{"compound": "(11-21) hexagonal Hf2YB6 surface", "space_group": "P6/mmm", "method": "DFT-r2SCAN", "specific surface energy [J m⁻²]": 2.60}
{"compound": "monoclinic TiMnSm2O6", "space_group": "P21/c", "method": "r2SCAN+U", "stiffness matrix element C46 [GPa]": -0.1}
{"compound": "monoclinic AlLi3F6", "space_group": "C2/c", "method": "r2SCAN shifted to the HSE06 gap", "n(0)": 1.36, "clamped-ion dielectric permittivity ε(∞)": 1.86, "n(589 nm)": 1.37, "long-wavelength birefringence": 0.003, "Δn at 589 nm": 0.003, "reciprocal dispersive power": 140, "measured": "AlLi3F6 (Pna21): refractive index 1.3714"}
{"compound": "monoclinic Y2GeO5", "space_group": "C2/c", "method": "DFT-HSE06", "magnetization M [μB per atom]": 0.00}
{"compound": "TiV3C", "space_group": "Pnma", "method": "DFT-r2SCAN", "crystal density [g/cm^3]": 5.87, "E_hull (compound itself excluded from the hull) [meV atom⁻¹]": 82, "crystal binding energy relative to isolated atoms [eV per atom]": 5.58, "density of states at the Fermi energy [per eV per atom]": 0.68}
{"compound": "gamma′-GaSe", "system": "calculated at 300 K", "method": "r2SCAN+rVV10", "lattice thermal conductivity [W/(m·K)]": 15, "isotopically pure κph [W/(m·K)]": 16, "phonon thermal conductivity for a grain size of 100 nm [W/(m·K)]": 7.2, "phononic thermal diffusivity [mm²/s]": 9.6, "heat capacity at constant volume (Cv) [MJ/(m³ K)]": 1.58, "heat-capacity-weighted phonon–phonon linewidth in per cent of frequency": 0.68, "measured": "GaSe (P-6m2): thermal conductivity 16.2 W/(m K) (single crystal, in the basal plane, 300 K, read from curves of Guseinov & Rasulov 1966)"}
{"compound": "MgNiIn3", "space_group": "P21/m", "method": "DFT-r2SCAN", "interband contribution to ε2 at 0.5 eV": 62, "interband contribution to ε2 at 0.75 eV": 58, "interband contribution to ε2 at 1 eV": 65, "interband contribution to ε2 at 1.25 eV": 47, "interband contribution to ε2 at 1.5 eV": 40, "interband contribution to ε2 at 2 eV": 25}
{"compound": "trigonal WTaSe3Te", "space_group": "P3m1", "method": "rVV10", "minimum optical phonon frequency ω_min at the Γ point (imaginary modes negative) [cm⁻¹]": 18.47}
{"compound": "tetragonal Cu3PdHf2", "space_group": "P4mm", "method": "DFT-PBEsol", "theoretical VBM–CBM gap [eV]": 0.00}
{"compound": "(11-21) hexagonal Rh3BaGe2 surface", "space_group": "P6/mmm", "method": "DFT-r2SCAN", "specific surface energy [J m⁻²]": 1.24}
{"compound": "Rh6PdCu", "space_group": "C2/m", "method": "MACE-MPA-0 (machine-learned potential)", "minimum optical phonon frequency ω_min at the Γ point (imaginary modes negative) [cm⁻¹]": 109.0}
{"compound": "hexagonal SnCuBa", "space_group": "P63/mmc", "method": "DFT-HSE06", "ΔHf [eV per atom]": -0.42}
{"compound": "trigonal Sn3Ga8O16", "space_group": "P-3m1", "method": "DFT-HSE06", "theoretical Eg^dir [eV]": 2.93}
{"compound": "tetragonal AgPd5", "space_group": "P4/mmm", "method": "PET-OMat-S (machine-learned potential)", "ΔHf [eV per atom]": -0.02}
{"compound": "cubic PtRhMgY", "space_group": "F-43m", "method": "DFT-r2SCAN", "theoretical band gap including spin-orbit coupling [eV]": 0.00}
{"compound": "Cu(111)–1L MoTe2 interface", "method": "r2SCAN+rVV10 with HSE06 band edges", "remark": "this method failed a lab check: a barrier's change between two contacts, against spectra", "Schottky barrier Φn [eV]": 0.556, "Schottky barrier Φp [eV]": 0.82}